First-principles data

formula, symmetry, method, volume [Å³/atom], expt.
rutile iridium oxide, -, LDA, 10.4, volume = 10.68 Å³/atom (diffraction)
GdAuSe₂, "P4̄2₁m, tetragonal", r2SCAN, 24.7, -
Na₂LiCoH₆, "P3̄m1, trigonal", r2SCANh, 10.3, -
NaHgBi, "F4̄3m, cubic", r2SCAN+rVV10, 29.4, -